r²SCAN+U run on Cs2Pu2Cl7 in Cmmm finished: E above hull = 17 meV atom⁻¹, electronic DOS g(EF) = 0.76 per eV per atom, γ_band = 19.6 mJ/(mol K²), ρ = 4.41 g/cm^3, density of states at the Fermi level with spin-orbit coupling = 0.84 per eV per atom
PBEsol, quasi-harmonic to first order, at constant pressure, with the electrons' part, if any run on Sc5Si2Te2 in #64 finished: isobaric heat capacity Cp at 300 K (PBEsol) = 216.9 J/(mol K)
DFT-r2SCAN run on InNi2Sr in #160 finished: E above hull = 133 meV atom⁻¹, cohesive energy of the solid = 3.52 eV/atom, electronic DOS g(EF) = 0.58 per eV per atom, γ_band = 5.44 mJ/(mol K²), ρ = 6.09 g/cm^3
r²SCAN+U run on MoCr2SiO6 in #1 finished: Cv(50 K) = 12 J/(mol K), Cv(100 K) = 51 J/(mol K), Cv(200 K) = 129 J/(mol K), Cv(298 K) = 176 J/(mol K), Cv(600 K) = 226 J/(mol K), Cv(1000 K) = 241 J/(mol K)
DFT-r2SCAN run on CuCo in #164 finished: E above hull = 52 meV atom⁻¹, cohesive energy of the solid = 4.26 eV/atom, electronic DOS g(EF) = 0.59 per eV per atom, γ_band = 2.78 mJ/(mol K²), ρ = 9.16 g/cm^3
DFT-r2SCAN run on SrPd2As2 in I4/mmm finished: E above hull = 3 meV atom⁻¹, cohesive energy of the solid = 3.98 eV/atom, electronic DOS g(EF) = 0.37 per eV per atom, γ_band = 4.40 mJ/(mol K²), ρ = 7.46 g/cm^3
PBEsol+DMFT run on Ru2CaSiP in #107 finished: Sommerfeld coefficient γ = 7.195 mJ/(mol K²)
DFT-r2SCAN run on NbTaC2 in #59 finished: lowest q = 0 optical phonon frequency ν_opt (minus sign if imaginary) = 99.71 1/cm, average linear thermal expansion coefficient at 300 K = 5.869 ppm/°C, Grüneisen constant γ at 300 K = 2.060, constant-pressure heat capacity at 300 K = 75.52 J/(mol K), S_298.15 = 78.60 J/(mol K)
PET-OMAD-S (machine-learned potential) run on InBPAs in #156 finished: S_298.15 = 102.12 J/(mol K)
DFT-r2SCAN run on Cu10La12O31 in #5 finished: E above hull = 88 meV atom⁻¹, cohesive energy of the solid = 5.65 eV/atom, electronic DOS g(EF) = 0.12 per eV per atom, γ_band = 14.3 mJ/(mol K²), ρ = 6.14 g/cm^3
r²SCAN+U run on V2Mn2CsO7Cl in #28 finished: Cv(50 K) = 73 J/(mol K), Cv(100 K) = 142 J/(mol K), Cv(200 K) = 216 J/(mol K), Cv(298 K) = 254 J/(mol K), Cv(600 K) = 299 J/(mol K), Cv(1000 K) = 315 J/(mol K)
DFT-r2SCAN run on Zn3MgLa2Ge4 in #115 finished: E above hull = 41 meV atom⁻¹, cohesive energy of the solid = 3.48 eV/atom, electronic DOS g(EF) = 0.31 per eV per atom, γ_band = 7.2 mJ/(mol K²), ρ = 6.37 g/cm^3
PBEsol+DMFT run on HfPtNi4 in F-43m, +3.38% shear strain between [001] and [110] finished: Sommerfeld coefficient γ = 20.142 mJ/(mol K²)
DFT-r2SCAN run on Ga6Ca in #123 finished: E above hull = 14 meV atom⁻¹, cohesive energy of the solid = 3.02 eV/atom, electronic DOS g(EF) = 0.27 per eV per atom, γ_band = 4.48 mJ/(mol K²), ρ = 5.46 g/cm^3
DFT-r2SCAN run on HfZr2Co2Pd2As4 in Pm finished: E above hull = 36 meV atom⁻¹, cohesive energy of the solid = 5.06 eV/atom, electronic DOS g(EF) = 0.32 per eV per atom, γ_band = 8.4 mJ/(mol K²), ρ = 8.82 g/cm^3, energy of formation including the spin-orbit interaction = -0.799 eV/atom
DFT-r2SCAN run on Al2Mg5 in #72 finished: E above hull = 33 meV atom⁻¹, cohesive energy of the solid = 2.23 eV/atom, electronic DOS g(EF) = 0.37 per eV per atom, γ_band = 6.02 mJ/(mol K²), ρ = 1.96 g/cm^3
DFT-r2SCAN run on SrLaNi2Sn4 in Amm2 finished: E above hull = 0.0 meV atom⁻¹, cohesive energy of the solid = 4.12 eV/atom, electronic DOS g(EF) = 0.44 per eV per atom, γ_band = 8.24 mJ/(mol K²), ρ = 7.10 g/cm^3, energy of formation including the spin-orbit interaction = -0.610 eV/atom
DFT-r2SCAN run on AlY3O6 in #148 finished: Cv(50 K) = 19 J/(mol K), Cv(100 K) = 67 J/(mol K), Cv(200 K) = 150 J/(mol K), Cv(298 K) = 193 J/(mol K), Cv(600 K) = 233 J/(mol K), Cv(1000 K) = 243 J/(mol K)
DFT-r2SCAN run on Co3Th7 in #186 finished: E above hull = 0.0 meV atom⁻¹, cohesive energy of the solid = 5.72 eV/atom, electronic DOS g(EF) = 1.11 per eV per atom, γ_band = 26.3 mJ/(mol K²), ρ = 11.84 g/cm^3, energy of formation including the spin-orbit interaction = -0.156 eV/atom
DFT-r2SCAN run on ZnPd4Mn in #12 finished: E above hull = 29 meV atom⁻¹, cohesive energy of the solid = 3.95 eV/atom, electronic DOS g(EF) = 0.32 per eV per atom, γ_band = 4.50 mJ/(mol K²), ρ = 10.38 g/cm^3
r²SCAN+rVV10 run on a-SiC0.065N0.234 (ρ = 2.630 g/cm³) (remark: a learned potential made the glass) finished: vibrational entropy at 300 K = 2.01 k_B per atom, zero-point vibrational energy = 77.3 meV atom⁻¹
DFT-r2SCAN run on tetragonal Ru2Si3 in P-4c2 finished: phonon contribution to the entropy (T = 50 K) = 7.0 J/(mol K), phonon contribution to the entropy (T = 100 K) = 28.5 J/(mol K), phonon contribution to the entropy (T = 200 K) = 77.5 J/(mol K), phonon contribution to the entropy (T = 298 K) = 117.5 J/(mol K), phonon contribution to the entropy (T = 600 K) = 197.0 J/(mol K), phonon contribution to the entropy (T = 1000 K) = 259.0 J/(mol K)
PBEsol+DMFT run on WTi in #65 finished: Sommerfeld coefficient γ = 8.038 mJ/(mol K²)
PBEsol+DMFT run on Ga4Mn in #229, +1% biaxial strain in the (001) plane finished: Sommerfeld coefficient γ = 19.625 mJ/(mol K²) [experiment: Ga4Mn (Im-3m): Sommerfeld coefficient 9.15 mJ/(mol K²) (at low temperatures, by relaxation calorimetry, on several crystals glued together)]